Calculations on a film of MgI2 (0001) (P-3m1) on GaAs (110) (F-43m), lattice match 3 with r2SCAN+rVV10 with HSE06 band edges yield an Ev(film) - Ev(substrate) of -1.60 eV and an Ec(film) - Ec(substrate) of 1.23 eV. With r2SCAN+SOC, we obtain for NiPt (I41/amd) a MAE density of -5.64 MJ/m³, a magnetocrystalline anisotropy energy of -0.92 meV per magnetic atom and a spin magnetization of 0.57 T. Experiment gives Ni0.5Pt0.5 (alloy, Fm-3m) a saturation moment per atom of 0.22 μB (average moment per atom). With r2SCAN meta-GGA, we obtain for Ga6Mg12Sn (R-3) a per-atom electron population of the occupied Ga(4s) states of 1.6, an occupied Ga 4s band center relative to the Fermi level of -5.93 eV, a per-atom electron population of the occupied Ga(4p) states of 3.0, an occupied Ga 4p band center relative to the Fermi level of -2.89 eV, a per-atom electron population of the occupied Sn(5s) states of 1.8 and an occupied Sn 5s band center relative to the Fermi level of -7.68 eV. Calculations on CePaSe2 (R-3m) with r2SCAN meta-GGA yield an electronic density of states N(EF) with SO coupling of 1.11 per eV per atom. Calculations on the bixbyite-structured In2O3 (110)–Co (0001) interface with r2SCAN+rVV10 with HSE06 band edges yield a φBn of -0.260 eV. With r2SCAN+rVV10, we obtain for Bi2Te2S (0001) (R-3m) grown on RbYS2 (0001) (R-3m) a work of separation per unit area of 0.23 J/m² and a minimum interfacial distance of 3.83 angstrom. Calculations on a vacancy on the O sublattice (V_O) in O3PbTi (C2/c) (Wyckoff site 8f, x = 0.1, y = 0.32, z = 0.42) with r2SCAN with HSE06 band edges (remark: further charges may be stable) yield a lattice relaxation energy for hole capture by the 0 charge state of 0.78 eV, a mean energy of the phonons coupled to hole capture by a centre of charge 0 of 42 meV, a lower limit on the Huang–Rhys factor for hole capture by a center of charge 0 of 18.4, a classical nonradiative hole-trapping barrier (defect charge 0 before capture) of 1.43 eV, a PL peak position for radiative hole capture by the 0 charge state of 2.11 eV and a PL band width W(300 K) for hole capture by the 0 state of 0.52 eV. Calculations on Ni8SiP2 (Immm) with r2SCAN meta-GGA yield an absorption cross section per unit volume of a small sphere in water from 400 to 700 nm of 20 μm²/μm³ and an absorption cross section per unit volume of a small sphere in water from 700 to 1350 nm of 4.2 μm²/μm³. With r2SCAN meta-GGA, we obtain for N6TaY5 (C2/m) an Y 4d contribution to N(EF) in states per eV per Y atom of 0.26, a Ta 5d contribution to N(EF) in states per eV per Ta atom of 0.50 and a N 2p contribution to N(EF) in states per eV per N atom of 0.071. With r2SCAN+rVV10, we obtain for BeLi2SiTe4 (I-4) (for T = 600 K) a phonon frequency below which 50% of the heat is carried of 33 1/cm and a phonon frequency below which 90% of the heat is carried of 86 1/cm. Calculations on BiHfZr (I4/mmm) with r2SCAN meta-GGA yield a lowest zone-center optical phonon frequency (negative if imaginary) of 50.80 1/cm. Calculations on CaSnSr (Pnma) with r2SCAN with HSE06 band edges yield a p-type limit of EF − EV of -0.60 eV and an EC − EF at the n-type dopability limit of -0.77 eV. Calculations on Y3Fe5O12 (Ia-3d) with PBE0 yield an E_f of -2.5 eV atom⁻¹. Measurements on it find a formation enthalpy of -4980 kJ/mol (cubic garnet, powder, 298 K, oxide melt drop solution calorimetry). Calculations on HfMgO3 (R-3) (for T = 600 K) with r2SCAN meta-GGA yield a phonon frequency below which 50% of the heat is carried of 59 1/cm and a phonon frequency below which 90% of the heat is carried of 196 1/cm. Calculations on O3PbZr (R-3) with r2SCANh yield a theoretical band gap of 3.9 eV. With r2SCAN meta-GGA, we obtain for CaP2SrZn (Cmc21) a static dielectric constant κ of 16. Calculations on Mn3NbNi2O24P6 (P1) with r2SCAN+U yield a depth of the opposite-spin VBM below the overall VBM of 0.35 eV and a spin splitting between the conduction band edges of 0.11 eV. With PBEsol on HSE06 bands+SOC, we obtain for holes in wurtzite ZnS (P63mc) a ħω_max of 43 meV. Calculations on AsIn4Sb3 (P3m1) with GGA-PBEsol (remark: metallic, and in good metals electrons carry most of the heat; the lattice part leaves out scattering by electrons, so may be too high) yield a lowest zone-center optical phonon frequency (negative if imaginary) of 27.08 1/cm, a lattice thermal conductivity (κxx + κyy + κzz)/3 at 300 K of 7.929 W/(m K), a lattice thermal conductivity κ⊥ (normal to c) at 300 K of 8.202 W/(m K), a c-axis lattice thermal conductivity at 300 K of 7.385 W/(m K) and an average lattice thermal conductivity of the isotopically pure crystal at 300 K of 7.954 W/(m K). Calculations on Cs3USe4 (P2/c) with r2SCAN+rVV10 shifted to the HSE06 gap yield a RI at 589 nm (vibration direction 3° from a) of 2.44, a refractive index nb at 589 nm of 2.49 and a RI at 589 nm (close to the ab-plane normal) of 2.73. With HSE06 hybrid DFT, we obtain for AsAu2CsS4 (I222) a theoretical minimum direct band gap of 2.23 eV, a theoretical band gap in the presence of spin-orbit coupling of 2.16 eV and a theoretical minimum direct band gap with spin-orbit coupling of 2.16 eV. Calculations on Cu4MnS5 (I-4) with HSE06 hybrid DFT yield a theoretical band gap of 0.0 eV. With r2SCAN meta-GGA, we obtain for an A15 IrNb3(100) slab (Nb2Ir-terminated, with Nb beneath) a WF of 4.4 eV. With HSE03, we obtain for CdO5Zn4 (I-4) a theoretical band gap of 1.8 eV.